Simulation summary

TaMoN2 (space group P63/mmc) was studied in PET-OMat-S (machine-learned potential), where its lowest optical phonon frequency at Γ (imaginary shown as negative) equals 108.9 cm⁻¹.
Within DFT-r2SCAN, hcp Re (+2.4% biaxial strain in (0001), no Poisson relaxation) is found to have an average DOS within approximately ±0.2 eV of the Fermi level of 0.850 states/eV per atom, a strain energy per atom of 45.55 meV per atom and an average in-plane stress (σxx + σyy)/2 (tensile > 0) of 19.25 GPa.
InCa₂ (space group #62) was studied in r2SCAN+rVV10, where its mass density equals 3.41 g/cc, its ΔE vs. competing phases equals 0 meV per atom, its cohesive energy Ec equals 2.82 eV atom⁻¹ and its electronic density of states at the Fermi level N(EF) equals 0.65 per eV per atom.
MnBe₃O₅ (space group #157) was studied in r2SCAN+U, where its modulus of rigidity equals 141 GPa and its Young's modulus E equals 343 GPa.
Within DFT-PBEsol, RuO2 (space group P42/mnm) (+0.5% uniaxial strain along [001]) is found to have a ρ0λ along c of 11.11 10⁻¹⁶ Ω m², a strain energy per atom of 0.301 meV per atom and a uniaxial normal stress (compression negative) of 2.099 GPa.
Within r2SCAN+rVV10, the (221) surface of Yb2MgSi2 (space group P4/mbm) is found to have an E_surf of 1.42 J m-2.
Within DFT-PBEsol, scheelite-type MoSrO₄ (space group #88) is found to have a CBM effective mass of 2.34 m_e.
Within r2SCAN+U, MnNaRb₂Cl₆ (space group #87) is found to have a mass density of 2.88 g/cc and a ΔE vs. competing phases of 12 meV per atom.
Within DFT-r2SCAN, YTe (space group #129) is found to have a mass density of 6.15 g/cc, a ΔE vs. competing phases of 26 meV per atom, a cohesive energy Ec of 4.72 eV atom⁻¹ and an electronic density of states at the Fermi level N(EF) of 0.49 per eV per atom.
Within r2SCAN+U+rVV10, ilmenite-type MnNaCl₃ is found to have an average volume per atom of 22.9 Å³/atom. Experimentally, it has a volume of 23.36 Å³/atom (diffraction).
Within SevenNet-l3i5 (machine-learned potential), Al₃Ir (space group #194) (under biaxial strain of -3% in the (0001) plane) is found to have a strain energy per atom of 29.15 meV per atom and an average in-plane stress (σxx + σyy)/2 (tensile > 0) of -10.29 GPa.
Within Quantum ESPRESSO (PBE, equivalent core), the Si–O–Si dimer capped by HO– on the left and –CN on the right is found to have a N 1s chemical shift of -1.26 eV, a Si 2p XPS shift of the left-hand atom of 1.63 eV and a Si 2p binding energy shift of the right atom of 1.63 eV.